At the r2SCAN level, tetragonal CsRb2MnO4 (I-42m) shows a heat of formation of -1.83 eV per atom.
At the G0W0@r2SCAN level, rhombohedral CaMg3O4 (R-3m) (start: r²SCAN) shows a min. Eg^dir (G0W0, r2SCAN start) of 7.42 eV and an energy of the minimum direct gap above Eg in r²SCAN-based G₀W₀ of 0.00 eV.
At the r2SCAN+rVV10 level, monoclinic Rb3Ho2ErTe6 (C2/m) shows a volume of 36.2 A^3/atom.
At the r2SCAN+rVV10 with HSE06 band edges level, a Sb antisite on the S site (SbS) in stibnite antimony trisulfide (Pnma) (Wyckoff position 4c at (0.38, 0.25, 0.56)) shows a zero-phonon line (ZPL) for electron capture at q = 0 of 0.99 eV, a lattice reorganization energy λ (e⁻ capture, initial q = 0) of 0.39 eV, an average vibrational quantum for electron capture by a centre of charge 0 of 22 meV, a lower-bound estimate of the Huang–Rhys parameter S for electron trapping in charge state 0 of 18.2, a classical electron capture barrier for charge state 0 of 0.23 eV and a free-to-bound emission peak (radiative electron capture, initial q = 0) of 0.60 eV.
At the r2SCAN level, tetragonal YCu8Ga4 (I4/mmm) shows a real part of the relative permittivity at 633 nm of -11 and an ε″(633 nm) of 16.
According to r2SCAN+rVV10, tetragonal AgCuMnSiTe4 (I-4) has a computed energy band gap of 0.44 eV.
At the r2SCAN level, HgPuO4 (P21/c) shows a size of the spin moment per plutonium atom with spin-orbit interaction included of 1.67 Bohr magnetons and a total spin magnetic moment with spin-orbit coupling of 1.86 μB per formula unit.
At the r2SCAN level, V4Ru5Pd (P4/mmm) shows a total magnetic moment per atom of 0.10 μ_B/atom.
At the PBEsol level, monoclinic Mg2CdZnO4 (Pm) (-0.8% [100] uniaxial strain) shows a static dielectric constant of 7.9.
According to r2SCAN, orthorhombic Sc3Au2Zn2 (Cmmm) has a mean Sc Bader volume of 11.6 Å^3, a mean Au Bader volume of 28.2 Å^3 and a mean Zn Bader volume of 18.3 Å^3.
According to r2SCAN, rhombohedral aluminum nitride (R3m) (300 K) has a median free path of the heat carriers of 170 nm, a median speed of heat-carrying phonons of 6.0 km s⁻¹ and a κ-weighted median phonon relaxation time of 28 ps.
According to r2SCAN, cubic YSn3 has a heat of formation of -0.40 eV per atom. Experimentally, it has a formation enthalpy of -209.2 kJ/mol, or -0.5421 eV/atom (calorimetry).
According to r2SCAN, NiAsF (P21) has a Ni 3d orbital occupancy per atom of 8.5, a VBM-referenced center of mass of the occupied Ni 3d partial DOS of -2.13 eV, an As 4s orbital occupancy per atom of 1.7, a VBM-referenced center of mass of the occupied As 4s partial DOS of -10.94 eV, an As 4p orbital occupancy per atom of 3.3 and a VBM-referenced center of mass of the occupied As 4p partial DOS of -3.36 eV.
According to r2SCAN+rVV10, CuZn(110) on GaN(10−10) (wurtzite structure) (remark: this method failed its lab check) has an ideal work of separation of 1.81 J/m2, a min(W_sep, 2γ_metal) of 1.81 J/m2 and a contact angle of 83 degrees.
According to r2SCAN, monoclinic LaYSc2Ge2O10 (C2) has an average ε∞ of 3.825 and a zero-frequency electronic refractive index (directional average) of 1.956.
According to HSE12s, the (100) monoclinic Mg3Rh2Zn4 surface (C2/m) (16.6 Å thin film) has a workfunction of 3.76 eV.